Simulation summary

rhombohedral BaBiO$_{3}$ (R$\bar{3}$) by r2SCAN => density 7.90 g/cm³, cohesive energy 4.56 eV/atom [experimental value: BaBiO3 (orthorhombic): density 7.88 g/cm³]
Li$_{5}$Fe$_{4}$MoO$_{10}$ (C2/m) by r²SCAN+U => net moment 0.85 μB per atom
NaNbN$_{2}$ (I$\bar{4}$2d) by r²SCAN+rVV10 => density 3.88 g/cm³, energy above competing phases 47 meV/atom, cohesive energy 5.36 eV/atom
Nb$_{2}$HTe$_{4}$ (R3m) by r2SCAN => energy of formation -0.54 eV per atom
LaCu$_{2}$As$_{2}$ (I4/mmm) by r2SCAN => density 7.39 g/cm³, energy above competing phases 48 meV/atom, cohesive energy 4.25 eV/atom, states at Fermi level 0.29 per eV per atom
PbCl2-type BaI$_{2}$ by r²SCAN+rVV10 => density 5.19 g/cm³, energy above competing phases -306 meV/atom, cohesive energy 3.81 eV/atom [experimental value: density 5.15 g/cm³ (printed as specific gravity), cohesive energy 237 kcal/mol, or 3.426 eV per atom]
Hf$_{2}$GeSiTe$_{2}$ (P$\bar{4}$m2) by r²SCAN+rVV10 => spin polarisation of the current, negative for the minority spin 0.0 %
AlSb, uniaxial [110] strain of -1.5% by HSE06 => theoretical band gap 1.68 eV [experimental value: unstrained AlSb (cubic, F-43m): band gap 1.62 eV (298 K)]
LuIrTe (F-43m) by PBE => density 12.01 g/cm³, energy above competing phases 163 meV/atom, cohesive energy 5.47 eV/atom, states at Fermi level 0.07 per eV per atom
CaSc2GaC (P4/mmm) by r2SCAN => shear modulus 59 GPa, Young's modulus 142 GPa
WO3 (Fd-3m) by r²SCAN, of the electrons alone, at long wavelengths => refractive index 2.310, birefringence 0.000 [experimental value: WO3 (P21/c): refractive index 2.5 (single crystal, 298 K, mean of principal indices, modified Chaulnes method), size of the birefringence 0.42 (single crystal, 298 K, maximum birefringence, modified Chaulnes method)]
tetragonal ZrO$_{2}$, uniaxial [110] strain of +3% by PBEsol => lowest optical phonon at the zone centre (negative if imaginary) 77.42 cm⁻¹, mean lattice thermal conductivity at 300 K 3.862 W/(m K), lattice thermal conductivity across the c axis at 300 K 4.188 W/(m K), lattice thermal conductivity along the c axis at 300 K 3.210 W/(m K), mean lattice thermal conductivity at 300 K with a single isotope of each element 3.870 W/(m K) [experimental value: unstrained ZrO2 (tetragonal, P42/nmc): thermal conductivity 2.5 W/(m K) (ceramic, 293 K, Y2O3-stabilised (Y-TZP))]
rhombohedral LaAlO$_{3}$ (R$\bar{3}$c), at a pressure of 2 GPa by HSE06@PBE => theoretical smallest direct gap 5.942 eV [experimental value: LaAlO3 (R-3c) at ambient pressure: band gap 5.6 eV (single crystal, optical measurement)]
Al(OH)F2 (I41/amd) by HSE06 => theoretical least direct gap 7.63 eV
zincblende BP, at a pressure of 20 GPa by GW (G₀W₀@PBE) => theoretical smallest direct gap 4.497 eV [experimental value: BP (F-43m): smallest direct gap 4.25 eV (film, photo- and electroreflectance)]
Lu$_{2}$TaO$_{4}$(AsO$_{4}$) (P2/c) by r2SCAN => net moment 0.00 μB per atom
Ba$_{2}$TaMoO$_{6}$ (Fm$\bar{3}$m) by r²SCANh => net moment 0.00 μB per atom
LaB2C4 (C2/c) by r2SCAN => net moment 0.00 μB per atom
ZnO (F$\bar{4}$3m), uniaxial [111] strain of +1.5% by GW (G₀W₀@LDA) => theoretical band gap 2.12 eV [experimental value: unstrained ZnO (zinc blende, F-43m): band gap 3.27 eV]
BeAl$_{2}$S$_{4}$ (Pnma) by r²SCANh => volume 18.8 Å³ per atom
C15 ZrV$_{2}$ by PBEsol => bulk modulus 151 GPa [experimental value: bulk modulus 135.1 GPa (resonant ultrasound spectroscopy)]
spinel HgAl$_{2}$S$_{4}$ by HSE06 => theoretical band gap 2.37 eV
β1-Ni$_{3}$Si, at a pressure of 6 GPa by PBEsol => volume 10.1 Å³ per atom
Y$_{2}$Hf$_{3}$Os$_{2}$Ir$_{3}$ (P4/mmm) by PBE => net moment 0.00 μB per atom